First-principles data

With DFT-PBE, we obtain for Ba3MnO5 in I4/mcm a largest atomic moment of 2.09 μB, a magnetisation of 0.00 T and a lead of parallel spins over the best other order of -9 meV per magnetic atom.
Calculations on ZrI3 in Cmcm with r²SCAN+D4 yield a volume of 38.9 Å³/atom. Experiment gives ZrI3 (P63/mcm) a volume of 37.78 Å³/atom (diffraction).
Calculations on L12 Ag3Mg with PBE+D3(BJ) yield a density of states within about 0.2 eV of the Fermi level of 0.293 states/eV per atom.
Calculations on a sheet of Sb2Se3 with HSE06@PBE yield an ionization energy of 5.63 eV.
With DFT-r2SCAN, we obtain for HfTaN3 in Pnma a density of 11.70 g/cm³, an energy above competing phases of 49 meV/atom and a cohesive energy of 7.24 eV/atom.
Calculations on ScSn3 in Pm-3m with DFT-r2SCAN yield a net magnetic moment of 0.00 μB/atom.
Calculations on C4O2S4 in P21/c with r²SCAN+D4 yield a density of 2.09 g/cm³ and an energy above competing phases of 243 meV/atom.
With MACE-MPA-0 (machine-learned potential), we obtain for zinc-blende ScN in F-43m a longitudinal speed of sound in a polycrystal of 7.680 km/s, a transverse speed of sound in a polycrystal of 3.498 km/s and an elastic Debye temperature of 478.9 K. In experiments on ScN (Fm-3m), the Debye temperature is 721 K.
With DFT-r2SCAN, we obtain for Ba2ZrGe2O8 in P4bm a formation energy of -2.73 eV/atom.
Calculations on Sr3Mn2O7 in I4/mmm with r²SCAN linear response yield a Curie-Weiss temperature by linear response of -379 K.
With DFT-PBEsol, we obtain for Li2AlGaTe4 in I-4 a bulk modulus of 30 GPa.
With DFT-r2SCAN, we obtain for LiRhSi in Pnma a density of 5.24 g/cm³, a cohesive energy of 4.61 eV/atom and a states at Fermi level of 0.25 per eV per atom.
With PET-OMat-S (machine-learned potential), we obtain for In2PAs in R-3m an elastic constant C44 of 37.73 GPa, a Poisson's ratio (Hill average) of 0.298, a longitudinal speed of sound in a polycrystal of 3.950 km/s, a transverse speed of sound in a polycrystal of 2.118 km/s and an elastic Debye temperature of 249.6 K.
Calculations on CuSi2P3 in Cmc21 with HSE06+D3 yield a net magnetic moment of 0.00 μB/atom.
With revPBE, we obtain for ScAl3 in Pm-3m (fixed RhAl3 cell) a calculated band gap of 0.00 eV.
Calculations on ZrCuSiAs-type LaZnAsO with DFT-r2SCAN yield a volume of 19.0 Å³/atom.
Calculations on FeVO4 in I4_1md with a learned potential, harmonic, on a structure that the potential relaxed and DFT didn't yield a lowest optical phonon at Γ (negative if imaginary) by a learned potential of -277 cm⁻¹, a highest phonon at Γ without the LO shift by a learned potential of 808 cm⁻¹, a lowest phonon among the waves that double the cell (negative if imaginary) by a learned potential of -250 cm⁻¹, a most imaginary phonon (negative, or 0 if there is none) by a learned potential of -277 cm⁻¹ and a top of the phonon spectrum by a learned potential of 831 cm⁻¹.
Calculations on ScGaF6 in R-3 with DFT-r2SCAN yield a density of 3.54 g/cm³, an energy above competing phases of -6 meV/atom and a cohesive energy of 5.10 eV/atom.
With DFT-HSE06, we obtain for La2FeAlO6 in R-3 a largest spin moment on one atom of 2.787 μB.
With RPBE, we obtain for KI in Fm-3m a calculated band gap of 4.03 eV. Measurements on it find a band gap of 6.3 eV (rocksalt, 80 K, direct, Γ15(3/2)-Γ1 interband threshold, optical absorption).
Calculations on CaRuP in P4/nmm with DFT-r2SCAN yield a shear modulus of 39 GPa and a Young's modulus of 89 GPa.
With DFT-HSE06, we obtain for PbF2 in P6_3/mmc a calculated band gap of 5.37 eV. In experiments on PbF2 (cubic, Fm-3m), the band gap is 5.0 eV.
Calculations on an interstitial hydrogen atom (H_{i}) in InCl3 in C2/m with the study of a defect (r²SCAN+rVV10, against HSE06's band edges) yield a defect's formation energy in mid-gap, under the growth that favours it of 1.14 eV.
With DFT-PBEsol, we obtain for SiOs in Pm-3m a density of 14.35 g/cm³, a mean distance to the nearest neighbour of 2.541 Å, a lattice constant a of 2.934 Å and a mean distance from the Si site to its 8 nearest neighbours of 2.541 Å. As measured, it has a density of 13.98 g/cm³ (CsCl type) and a = 2.96 Å (B2).